Ga$_{4}$SnTe$_{7}$ (space group Pc) by r2SCAN+rVV10 → atomic volume 33.4 Å3/atom
B$_{3}$P$_{2}$As (space group P3m1) by GFN1-xTB (tight binding) → atomic volume 12.3 Å3/atom
HfTiSe$_{4}$ (space group C2/m) by rev-vdW-DF2 → atomic volume 23.2 Å3/atom
AgPS3 (space group C2/m) by r²SCAN → atomic volume 22.3 Å3/atom; vs experiment: volume = 21.13 Å³/atom (diffraction)
CuGaOS (space group P2$_{1}$/c) by PBEsol → atomic volume 16.6 Å3/atom
MgZnCd$_{5}$Te$_{7}$ (space group Cm), external pressure of 1 GPa by PBEsol → atomic volume 32.3 Å3/atom
Fe5SiB2 (space group I4/mcm) by r²SCAN → atomic volume 9.9 Å3/atom
CdAl$_{2}$I$_{8}$ (space group C2/m) by r2SCAN+rVV10 → atomic volume 40.0 Å3/atom